Compound; Space group; System; experiment; Method; Remark; Result
CaCdIn6; Fm-3m; -; -; DFT (r2SCAN); -; total magnetic moment per atom 0.00 Bohr magnetons per atom
RbK3BH4; P-4m2; -; -; DFT (r2SCAN); -; "density 1.15 g/cm³; energy above the convex hull of competing phases 19 meV atom⁻¹; cohesive energy 2.38 eV atom⁻¹; total density of states (TDOS) at E_F 0.28 per eV per atom"
TiRhCoAl; P4mm; -; -; DFT-PBEsol; doubtful; c-axis Drude plasma frequency 2.168 eV
Li2Cl3; C2/m; -; -; DFT (r2SCAN); -; total magnetic moment per atom 0.00 Bohr magnetons per atom
Zr4Al3; P6/mmm; -; density = 5.3 g/cm³ (given as specific gravity); DFT-PBE; -; "density 5.34 g/cm³; energy above the convex hull of competing phases -40 meV atom⁻¹; cohesive energy 5.48 eV atom⁻¹; total density of states (TDOS) at E_F 0.55 per eV per atom"
Rb10Cd2O7; P-1; -; -; DFT (r2SCAN); -; total magnetic moment per atom 0.00 Bohr magnetons per atom
MgB2O4; Pc; -; -; DFT (r2SCAN); -; total magnetic moment per atom 0.00 Bohr magnetons per atom
H2TeO4; P212121; lattice fixed to that of H2SeO4; -; HSE06@PBE; -; computed band-gap energy 3.44 eV
Ca4TeS3; Pm-3m; -; -; DFT-PBE; -; "mean high-frequency relative permittivity 5.452; n_∞ (orientational average) 2.335; refractive index difference n_e − n_o 0.000"
ZrPd3Si3; Cmcm; -; -; DFT-PBE; -; "density 7.66 g/cm³; energy above the convex hull of competing phases 4 meV atom⁻¹; cohesive energy 5.17 eV atom⁻¹; total density of states (TDOS) at E_F 0.28 per eV per atom"
MgRhAl; P4/nmm; -; -; r2SCAN+rVV10; -; "density 5.49 g/cm³; cohesive energy 4.47 eV atom⁻¹; total density of states (TDOS) at E_F 0.404 per eV per atom"
Ni5F12; C2/m; -; -; r2SCAN+U; -; ΔH_f -2.04 eV atom⁻¹
GaAs; -; at p = 2 GPa; "GaAs (F-43m) at ambient pressure: a = 5.6 Å; GaAs (cubic, F-43m) at ambient pressure: density = 5.32 g/cm³ (298 K)"; DFT-PBEsol; -; "unit cell dimension a 5.640 angstrom; density 5.355 g/cm³; mean NN distance 2.442 angstrom; minimum first-shell distance around Ga 2.442 angstrom; d_max from Ga to its first coordination shell 2.442 angstrom; relative volume variation -2.597 %"
ThTe; P-6m2; -; -; DFT (r2SCAN); -; ΔH_f -1.24 eV atom⁻¹
RbKPtC2; P21/m; -; -; r2SCAN+rVV10; -; total magnetic moment per atom 0.00 Bohr magnetons per atom
BaAuAs; P63/mmc; -; -; DFT (r2SCAN); -; "density 8.22 g/cm³; energy above the convex hull of competing phases -154 meV atom⁻¹; cohesive energy 3.86 eV atom⁻¹; total density of states (TDOS) at E_F 0.04 per eV per atom"
Na7Pd4As; P3m1; -; -; DFT (r2SCAN); -; V/N 24.9 Å³/atom
Mn3ZnC; Pm-3m; transition: Curie; -; PBE linear response; -; paramagnetic Curie temperature θ_p from linear-response theory -92 K
Sn2BrCl3; P21/m; -; -; r2SCAN+rVV10; -; "density 4.36 g/cm³; cohesive energy 3.18 eV atom⁻¹"
K2SnTe5; I4/mcm; -; density = 5.08 g/cm³ (tetragonal, direct density measurement); r2SCAN+rVV10; -; "density 5.03 g/cm³; energy above the convex hull of competing phases -20 meV atom⁻¹; cohesive energy 2.88 eV atom⁻¹"
CsNaAg2Te2; P-3m1; -; -; r2SCAN+rVV10; -; ΔH_f -0.70 eV atom⁻¹
KTaO3; Pm-3m; -3% uniaxial strain along [001]; unstrained KTaO3 (perovskite, Pm-3m): band gap = 3.5 eV (approximate); HSE06@PBE; -; computed band-gap energy 3.91 eV
Cs2SiP2; Ibam; -; -; r2SCAN+rVV10; -; energy above the convex hull of competing phases -110 meV atom⁻¹
Ga2AlN3; P3m1; (0001) plane strained biaxially by +2%; -; MACE-MPA-0+D3(BJ) (machine-learned potential); -; V/N 11.4 Å³/atom
K3Tb(PO4)2; P21/m; -; -; G0W0 from r2SCAN, before the exciton; 4f levels left out; computed fundamental gap from G0W0 without electron–hole interaction 8.55 eV
LaCu2Si2; I4/mmm; -; -; DFT (r2SCAN); -; "density 6.27 g/cm³; total density of states (TDOS) at E_F 0.28 per eV per atom"
TeSe2; P-3m1; -; -; vdW-DF-cx; -; E_exfol 25.1 meV/Å^2
Ho3HgN; Cmcm; -; -; DFT (r2SCAN); 4f levels left out; "average F binding energy at interstitial sites 5.21 eV atom⁻¹; volumetric swelling on fluorine uptake 6.5 %; moles of F atoms taken up per mole of host formula units 1; energy of the F-filled structure relative to competing phases 167 meV atom⁻¹; average binding energy E_b of the fluorine filling the structure 5.21 eV"
ilmenite-type LiNbO3; -; -; LiNbO3 (R3c): formation enthalpy = -1338 kJ/mol, or -2.774 eV/atom; DFT-PBEsol; -; ΔH_f -2.60 eV atom⁻¹
Zr2WFe3; P63/mmc; -; -; DFT-PBE; -; "density 9.64 g/cm³; energy above the convex hull of competing phases 50 meV atom⁻¹; cohesive energy 6.13 eV atom⁻¹; total density of states (TDOS) at E_F 0.99 per eV per atom"
α-Cs3Sb2Cl9; P-3m1; -; Cs3Sb2Cl9 (P321): volume = 33.68 Å³/atom (diffraction); r2SCAN+rVV10; -; V/N 32.1 Å³/atom
2H-CdI2; -; -; formation enthalpy = -48 kcal/mol (CdI2 type, 298 K); HSE06+D3; -; ΔH_f -0.68 eV atom⁻¹